Calculated properties

AlBe<sub>2</sub>AsSe<sub>2</sub> (space group Pmn2<sub>1</sub>) was studied in r2SCAN+rVV10, where its effective mass of electrons equals 0.36 m₀.

A sheet of CuTeBr (space group Fddd) (1 layer) was studied in PBE+D3(BJ), where its cleavage energy E<sub>cl</sub> equals 0.40 J m⁻².

yttrium platinum antimonide (YPtSb) (space group F-43m) was studied in GGA-PBEsol, where its K<sub>0</sub> equals 110 GPa.

AuScO2 (space group R-3m) was studied in DD-r2SCANH with spin-orbit coupling, where its difference between the lowest direct and fundamental band gaps (E<sub>dir</sub> − E<sub>g</sub>) in DD-r2SCANH equals 0.00 eV.

Within r²SCAN, Li2BaGeS4 (space group I-42m) is found to have a theoretical lowest direct bandgap of 2.58 eV. In experiments on it, the band gap is 3.66 eV (powder).

Within GGA-PBEsol, zinc-blende indium(III) phosphide (space group F-43m) (6 GPa) is found to have a hole conductivity effective mass (directional harmonic mean) of 0.160 m₀. In experiments on InP (F-43m) at ambient pressure, the hole mass is 0.4 m_e (298 K).

cesium aluminum fluoride (Cs<sub>4</sub>Al<sub>3</sub>F<sub>13</sub>) (space group P4/mmm) was studied in DFT-LDA, where its theoretical lowest direct bandgap equals 6.15 eV.

Within PET-MAD-S 1.6+D3(BJ) (machine-learned potential), cubic cadmium sulphide (space group F-43m) (2 GPa) is found to have a cell volume per atom of 24.2 Å^3/atom. In the lab, CdS (F-43m) at ambient pressure shows a volume of 24.81 Å³/atom (diffraction).

strontium tin sulfide (Sr<sub>4</sub>SnS<sub>5</sub>) (space group I4) was studied in HSE, where its enthalpy of formation equals -1.94 eV per atom.

the Hf-Au compound Hf<sub>2</sub>Au (space group I4/mmm) (ε<sub>biax</sub> = +2.4% in the (001) plane) was studied in GGA-PBEsol, where its near-Fermi-level density of states (DOS, window half-width ≈ 0.2 eV) equals 0.431 states/eV per atom, its Fermi velocity averaged over the Fermi surface equals 4.173 10⁵ m/s, its free-carrier plasma energy averaged over all directions equals 3.527 eV, its Drude ħω_p (ab-plane component) equals 3.677 eV, its intraband plasma energy for polarisation parallel to the c axis equals 3.207 eV and its product of resistivity and electron mean free path, averaged over directions equals 20.37 10⁻¹⁶ Ω m².

barium tantalum sulfide (Ba<sub>2</sub>TaS<sub>4</sub>) (space group I4/mmm) was studied in r2SCAN+rVV10, where its degree of current spin polarization (negative when minority-spin dominated) equals 0.0 %.

tantalum tungsten ruthenium carbide (TaWRuC) (space group P-6m2) was studied in PET-MAD-S 1.6 (machine-learned potential), where its enthalpy of formation equals -0.24 eV per atom.

calcium magnesium copper arsenide (CaMg<sub>2</sub>Cu<sub>3</sub>As<sub>3</sub>) (space group Amm2) was studied in HSE, where its magnetization M equals 0.00 μB per atom.

Within HSE, strontium tin telluride (Sr<sub>13</sub>Sn<sub>5</sub>Te<sub>18</sub>) (space group Cm) is found to have a theoretical band-gap energy of 1.46 eV.

Within optB86b-vdW, 2H-tin(IV) sulfide (ε<sub>biax</sub> = -1% in the (0001) plane) is found to have an effective mass of electrons of 0.40 m₀.

Within GGA-PBE, fcc iridium (space group Fm-3m) (ε<sub>biax</sub> = -3% in the (001) plane) is found to have a theoretical band-gap energy of 0.00 eV. In the lab, unstrained Ir (fcc, Fm-3m) shows a band gap of 0 eV (a metal, no gap).